Simulation summary

Crystal  Symmetry  System  lab value  Method  Remark  Result
Ti$_{3}$Ta$_{6}$C$_{7}$Br$_{2}$  No. 156  -  -  r2SCAN+rVV10  -  D$_{calc}$ 10.52 g/cm^3; ΔE vs. competing phases 32 meV per atom; cohesion energy 7.68 eV/atom; total density of states (TDOS) at E$_{F}$ 0.27 per eV per atom
TaNiSn  No. 216  -  -  DFT (PBE)  -  D$_{calc}$ 11.00 g/cm^3; ΔE vs. competing phases 138 meV per atom; cohesion energy 5.42 eV/atom; total density of states (TDOS) at E$_{F}$ 0.91 per eV per atom
NaLiSe$_{2}$  No. 187  -  -  DFT (PBEsol)  doubtful: the gap is so narrow that the bands may be inverted  average electron effective mass 0.19 mₑ
RbNiO$_{2}$  No. 12  -  -  r2SCAN+U  -  D$_{calc}$ 5.65 g/cm^3; ΔE vs. competing phases 148 meV per atom
U2Pd2In  P4/mbm  -  -  r2SCAN meta-GGA  -  D$_{calc}$ 11.71 g/cm^3; ΔE vs. competing phases 32 meV per atom; cohesion energy 4.76 eV/atom; total density of states (TDOS) at E$_{F}$ 0.97 per eV per atom
LaIrAsO  P4/nmm  -  -  r2SCAN, intrinsic part, bands filled at 300 K  -  spin Hall conductivity (r2SCAN) 84 ħ/e S/cm; r²SCAN intrinsic SHC for a spin current polarized along its flow direction 100 ħ/e S/cm
Ag$_{7}$O$_{6}$  No. 166  -  -  r2SCAN meta-GGA  -  D$_{calc}$ 6.08 g/cm^3; cohesion energy 2.95 eV/atom; total density of states (TDOS) at E$_{F}$ 0.23 per eV per atom
LiCoS$_{2}$  No. 164  -  -  DFT (PBE)  -  D$_{calc}$ 3.78 g/cm^3; cohesion energy 3.96 eV/atom
CdCl2-type CdBr2  R-3m  -  refractive index 2.027 (at 589 nm, middle principal value)  r2SCAN, of the electrons alone, at long wavelengths  -  double refraction 0.158; refractive index n 1.957
boron nitride (BN)  No. 216  -0.5% biaxial strain parallel to (001)  unstrained BN (zinc blende, F-43m): longitudinal speed of sound 16000 m/s, or 16 km/s (orientational average, inelastic X-ray scattering), transverse speed of sound 11200 m/s (orientational average, inelastic X-ray scattering); unstrained BN (zincblende, F-43m): Debye temperature 1700 K (derived from infrared spectrum, infrared spectroscopy)  DFT (PBEsol)  -  longitudinal sound speed in the polycrystalline material 16.14 km s⁻¹; shear sound speed (polycrystalline) 10.55 km s⁻¹; elastic-constant Debye temperature T$_{D}$ 1913 K
neptunium(IV) fluoride (NpF$_{4}$)  No. 97  -  -  LAK  -  calculated difference between the direct and fundamental band gaps (LAK) 0.18 eV
LaRuSi$_{3}$  No. 107  -  -  r2SCAN meta-GGA  -  r2SCAN resistivity of a square wire of width 8 nm at room temperature 33.8 μΩ·cm
GaBP2  P3m1  +2% biaxial strain in the (0001) plane  -  HSE06@PBE  -  calculated VBM–CBM gap 1.2 eV
BaAg$_{2}$Te$_{2}$  No. 139  -  -  r2SCAN meta-GGA  -  D$_{calc}$ 6.83 g/cm^3; ΔE vs. competing phases 37 meV per atom; cohesion energy 3.35 eV/atom
RaMn$_{2}$ThO$_{6}$  No. 123  -  -  r2SCAN+U  -  E$_{f}$ -2.8 eV/atom
K2NiAs2  Cmcm  -  -  r2SCAN+rVV10  -  total magnetic moment per atom 0.0 μB/atom
Na2Ge  P4/nmm  -  -  DFT (PBE)  -  V/N 26 A^3/atom
cristobalite-type phosphoryl nitride  No. 24  -  -  DFT (PBE)  -  calculated VBM–CBM gap 5.0 eV
W$_{2}$Ag  No. 164  -  -  DFT (PBEsol)  -  D$_{calc}$ 16.55 g/cm^3; nearest-neighbor distance averaged over all atoms 2.621 Å; lattice parameter along the a axis 4.585 Å; c-axis lattice parameter 2.621 Å; average nearest-neighbor distance at the 14-coordinate W site 2.931 Å
Sb16O23  P-421m  -  -  r2SCAN meta-GGA  -  E$_{f}$ -1.4 eV/atom
Rh$_{6}$B$_{6}$H  No. 189  without spin polarization  -  r2SCAN meta-GGA  -  E$_{f}$ -0.2 eV/atom
Tl  Im-3m  -  Tl (P63/mmc): band gap 0 eV (a metal, no gap)  PBE+D3(BJ)  -  calculated VBM–CBM gap 0.0 eV
6 nm thick TiN with Σ5(210) grain boundaries decorated with both Zr and F  -  -  -  DFT (PBE)  -  grain boundary energy per unit area 0.038 J m⁻²
zircon-type BTaO$_{4}$  -  (100) surface plane, 9.3 Å thick  -  DFT (PBEsol)  -  surface ionization potential 7.3 eV
defect chalcopyrite cadmium gallium sulfide  -  -  band gap 3.44 eV  r2SCAN meta-GGA  -  calculated VBM–CBM gap 2.7 eV
indium monobismuthide (InBi)  No. 129  -  -  vdW-DF-cx  -  D$_{calc}$ 9.15 g/cm^3; total density of states (TDOS) at E$_{F}$ 0.24 per eV per atom
YSn$_{3}$  No. 221  (111) surface plane, 5.3 Å thick  -  DFT (PBE)  doubtful: it includes the strain energy of another functional's geometry  surface energy γ 0.4 J m⁻²
RbNa3Mg4F12  Cmcm  -  -  r2SCAN, of the electrons alone, at long wavelengths  -  refractive index n 1.401; double refraction 0.000
Gd$_{3}$FeAl$_{5}$  No. 12  -  -  r2SCAN meta-GGA  -  total magnetic moment per atom 2.3 μB/atom
RbIBr2  C2/m  -  -  r2SCAN, of the electrons alone, at long wavelengths  -  double refraction 1.014; refractive index n 2.019
Li$_{2}$IrSi$_{3}$  No. 194  -  -  r2SCAN meta-GGA  -  total magnetic moment per atom 0.0 μB/atom
bismuth tellurium iodide (BiTeI)  No. 156  nanosheet, 2 layers thick  -  r2SCAN+D3(BJ)  -  cleaving energy 0.3 J m⁻²